First-principles data

MACE-MPA-0 (machine-learned potential) run on tetragonal MnCoSi4 (P4/mmm) finished: wavenumber of the lowest-lying optical phonon at the Brillouin zone centre (negative if imaginary) = 101.7 cm-1
HSE06 run on RbPbVO4 (P21/m) finished: calculated electronic band gap = 4.80 eV
PBEsol run on (221) cubic LuGa3 surface (Pm-3m) finished: specific surface energy = 1.22 J m⁻²
r2SCAN+rVV10 run on trigonal Rb3Mg2SnBr9 (P-3m1) finished: density of states effective mass for electrons = 0.34 mₑ, conduction band effective density of states N_c at 300 K = 5e+18 cm⁻³, energy separation between the two lowest conduction bands = 0.78 eV, hole eff. mass = 1.6 mₑ, hole DOS effective mass = 3.6 mₑ, effective density of states at the valence band edge at 300 K = 1.7e+20 cm⁻³
HSE06 + spin-orbit coupling run on sibirskite (CaBO2(OH)), conduction electrons finished: thermoelectric power (TEP) at 900 K with doping of 1e+18 per cubic centimetre = -553 uV/K, thermoelectric power (TEP) at 900 K with doping of 1e+19 per cubic centimetre = -356 uV/K, thermoelectric power (TEP) at 900 K with doping of 1e+20 per cubic centimetre = -171 uV/K
HSE06 + spin-orbit coupling run on trigonal SrHfTeO6 (P-31c), conduction electrons finished: thermoelectric power (TEP) at 600 K with doping of 1e+18 per cubic centimetre = -549 uV/K, thermoelectric power (TEP) at 600 K with doping of 1e+19 per cubic centimetre = -353 uV/K, thermoelectric power (TEP) at 600 K with doping of 1e+20 per cubic centimetre = -174 uV/K, thermoelectric power (TEP) at 600 K with doping of 1e+21 per cubic centimetre = -59 uV/K
r2SCAN run on Hf2Ir3Sn2 (R3m) finished: calculated density = 14.8 g/cc
HSE12s run on monoclinic Fe3Pt2Ni (C2/m), at a pressure of 3 GPa finished: net magnetic moment μ = 1.92 μB per atom
r2SCAN+rVV10 with HSE06 band edges run on Ni3P(100) [I-4]/SrTiO3(100) [Pm-3m] Schottky contact (remark: this method failed a lab check: a barrier's change between two metals on one substrate) finished: electron Schottky barrier = 0.436 eV, hole Schottky barrier = 2.90 eV
PBEsol run on HgZn2Te3 (Imm2) (remark: without LO-TO splitting) finished: ω_max(Γ) = 184 cm-1
r2SCAN + spin-orbit coupling run on Co6AlSi (P4/mmm) finished: spin magnetisation = 1.20 T
WC run on 4H-Ag, +2.4% strain along the [11-20] axis, no transverse cell relaxation finished: D(E) averaged from about 0.2 eV below to about 0.2 eV above E_F = 0.284 states/eV per atom, average Fermi velocity = 13.34 10⁵ m/s
r2SCAN+rVV10 run on Ti5Te4(110) [I4/m]/InTe(100) [Fm-3m] junction, fit 2 finished: work of separation = 0.626 J m⁻², minimum interfacial distance = 2.86 angstrom, contact potential difference Φ(film) − Φ(substrate) = -0.750 eV
r2SCAN shifted to the HSE06 gap run on trigonal MgTa2O6 (P321) finished: n_⊥c (λ = 589 nm) = 2.14, refractive index at 589 nm for light polarized along c = 2.23; vs experiment: MgTa2O6 (P42/mnm): refractive index = 2.07 (in the basal plane, direct focusing in a polarizing microscope), refractive index = 2.18 (along c, direct focusing in a polarizing microscope)
r2SCAN + spin-orbit coupling run on monoclinic Rb2MgZn2S4 (C2/m) finished: valence-band spin-splitting energy = 0.00 meV, valence-band spin-splitting strength α_v = 0.00 eV Å, conduction-electron spin splitting = 0.00 meV, coefficient α of the linear-in-k spin splitting in the conduction band = 0.00 eV Å
r2SCAN run on monoclinic K2CrPu3O12 (C2/m) finished: E_hull = 182 meV atom⁻¹, E_coh = 5.17 eV atom⁻¹, calculated density = 5.81 g/cc, heat of formation with spin-orbit effects included = -2.534 eV atom⁻¹
r2SCAN run on 8H-ZnS (P6_3mc), at a pressure of 6 GPa finished: wavenumber of the lowest-lying optical phonon at the Brillouin zone centre (negative if imaginary) = 32.63 cm-1, orientation-averaged phonon thermal conductivity at 300 K = 30.23 W m⁻¹ K⁻¹, lattice thermal conductivity κ_⊥ (normal to c) at 300 K = 31.96 W m⁻¹ K⁻¹, c-axis κ_lat at 300 K = 26.77 W m⁻¹ K⁻¹, mean phonon thermal conductivity κ_ph at 300 K, excluding phonon-isotope scattering = 35.02 W m⁻¹ K⁻¹; vs experiment: ZnS (phase not stated) at ambient pressure: thermal conductivity = 0.26 W/(cm K), or 26 W/(m K) (300 K); ZnS (wurtzite, P63mc) at ambient pressure: thermal conductivity = 27 W/(m K) (in the basal plane); ZnS (zincblende, F-43m) at ambient pressure: thermal conductivity = 26.4 W/(m K) (273 K)
DD-RSH-CAM run on wurtzite ZnO, F substitutional on O (F_O) (remark: further charges may be stable) finished: (0/1+) thermodynamic transition level above the valence band edge = 3.89 eV, (0/1+) thermodynamic transition level below the conduction band edge = 0.03 eV
r2SCAN+rVV10 run on monoclinic Ba2GaSiP (P2_1/m) finished: occupied Si 3p band centre relative to the VBM = -1.48 eV, n(P 3p) per atom summed over filled states = 4.6, occupied P 3p band centre relative to the VBM = -1.84 eV
PBEsol run on YZrNO2 (I212121), at 12 GPa finished: CBM effective mass = 0.53 mₑ
r2SCAN run on orthorhombic KSr2TaO5 (Immm) finished: bulk-to-shear modulus ratio = 2.07, longitudinal wave speed c_L = 5.61 km s⁻¹, transverse acoustic velocity = 3.04 km s⁻¹, average sound velocity = 3.39 km s⁻¹, T_Debye = 402 K, amorphous limit of the lattice thermal conductivity = 1.0 W m⁻¹ K⁻¹
r2SCAN+U run on trigonal CoIrAsO6 (P-31c), 300 K finished: lattice thermal conductivity κ_L in the a direction = 12 W m⁻¹ K⁻¹, phonon thermal conductivity along b = 12 W m⁻¹ K⁻¹, c-axis phonon thermal conductivity k_ph = 6.5 W m⁻¹ K⁻¹
HSE06 run on orthorhombic RaCeO3 (Imma) finished: calculated smallest direct gap = 4.09 eV, calculated band gap with SOC = 3.76 eV, calculated minimum direct band gap with spin-orbit coupling = 3.76 eV
r2SCAN+rVV10 run on Sc2Te3(001) [Fddd]/BaTiO3(010) [Amm2] junction finished: work of separation = 1.28 J m⁻², minimum interfacial distance = 1.92 angstrom, interfacial dipole shift = 0.72 eV